{"compound": "Sc5Sb2Te2", "space_group": "Cmce", "method": "DFT-r2SCAN", "calculated band gap [eV]": 0.00}
{"compound": "BPt6Y2", "space_group": "P-3m1", "method": "DFT-r2SCAN", "calculated band gap [eV]": 0.00}
{"compound": "Zr2Cu4Zn5", "space_group": "Fmmm", "method": "DFT-r2SCAN", "calculated band gap [eV]": 0.00}
{"compound": "wurtzite CdTe", "space_group": "P63mc", "method": "HSE12", "calculated band gap [eV]": 1.85, "lab value": "CdTe (P63mc): band gap 1.47 eV (film, UV-Vis absorption)"}
{"compound": "Fe2GaO7Sr2Y", "space_group": "Cc", "method": "r2SCAN+U", "calculated band gap [eV]": 1.70}
{"compound": "P5Sc6Se", "space_group": "C2/m", "method": "DFT-r2SCAN", "calculated band gap [eV]": 0.00}
{"compound": "Nb4Pd", "space_group": "Fmmm", "method": "DFT-HSE06", "calculated band gap [eV]": 0.00}
{"compound": "Sr2Cu4AgAs3", "space_group": "P-4m2", "method": "DFT-HSE06", "calculated band gap [eV]": 0.00}
{"compound": "MnS2", "space_group": "Pnnm", "method": "DFT-HSE06", "calculated band gap [eV]": 0.00, "lab value": "MnS2 (Pa-3): band gap 2.0 eV (approximate value quoted from Zhou et al.)"}
{"compound": "AgLaS3Sr", "space_group": "P2_1/m", "method": "DFT-HSE06", "calculated band gap [eV]": 2.37}
{"compound": "AuGa5La", "space_group": "P4/mmm", "method": "DFT-r2SCAN", "calculated band gap [eV]": 0.00}
{"compound": "LaMg2Si2", "space_group": "P4/mmm", "method": "WC", "calculated band gap [eV]": 0.00}
{"compound": "Rb2NaP", "space_group": "P63/mmc", "method": "DFT-HSE06", "calculated band gap [eV]": 0.90}
{"compound": "Ba2PbS3", "space_group": "P-3m1", "system": "at the lattice parameters of Ba2CaS3", "method": "DD-r2SCANH", "calculated band gap [eV]": 3.24}
{"compound": "monoclinic Bi2Rh(001) surface", "system": "d_slab = 6.2 Å", "method": "r2SCAN+D3(BJ)-ATM", "calculated band gap [eV]": 0.00, "lab value": "bulk Bi2Rh (phase not stated): band gap 0 eV (a metal, no gap)"}
{"compound": "ordered MnAl2.5Ga0.5", "space_group": "Cmmm", "method": "BLYP", "calculated band gap [eV]": 0.00}
{"compound": "AgPO3", "space_group": "P21/c", "method": "DFT-HSE06", "calculated band gap [eV]": 3.82}
{"compound": "CdI2O", "space_group": "I4/mmm", "method": "r2SCAN+rVV10", "calculated band gap [eV]": 0.00}
{"compound": "Ni2RhZn3", "space_group": "P4/mmm", "method": "DFT-HSE06", "calculated band gap [eV]": 0.00}
{"compound": "O24P6Ta3V", "space_group": "P1", "method": "DFT-HSE06", "calculated band gap [eV]": 3.40}
{"compound": "β′-RuTa", "system": "-1% (100) biaxial strain", "method": "TPSS", "calculated band gap [eV]": 0.00}
{"compound": "CsCu3MnSe4", "space_group": "P2_1/m", "method": "DFT-r2SCAN", "calculated band gap [eV]": 0.00}
{"compound": "CdCl12Cs4Sc2", "space_group": "R-3m", "system": "+1.12% shear deformation between [11-20] and [1-100]", "method": "DFT-HSE06", "calculated band gap [eV]": 5.02}
{"compound": "O4WZn", "space_group": "P2/c", "method": "DD-r2SCANH with spin-orbit coupling", "calculated band gap [eV]": 5.02}
{"compound": "CoPt2", "space_group": "I4/mmm", "system": "at the lattice parameters of CoCu2", "method": "DFT-r2SCAN", "calculated band gap [eV]": 0.00}
{"compound": "CGaHf3", "space_group": "Pm-3m", "method": "TPSS", "calculated band gap [eV]": 0.00}
{"compound": "C6H20BGaO", "space_group": "P-1", "method": "DFT-HSE06", "calculated band gap [eV]": 7.05}
{"compound": "tetragonal BaO2", "space_group": "I4/mmm", "system": "+4.5% shear strain between [001] and [110]", "method": "WC", "calculated band gap [eV]": 2.18}
{"compound": "Hf5Ru", "space_group": "P4/mmm", "method": "DFT-r2SCAN", "calculated band gap [eV]": 0.00}
{"compound": "Br4InRb2Tl", "space_group": "P2/m", "system": "at the lattice parameters of K2TlInBr4", "method": "GW (G₀W₀@r2SCAN)", "calculated band gap [eV]": 4.42}
{"compound": "BePd2S3", "space_group": "C2/m", "method": "DFT-r2SCAN", "calculated band gap [eV]": 0.58}
{"compound": "Pb4CdSe2Te3", "space_group": "R3m", "method": "WC", "calculated band gap [eV]": 0.41}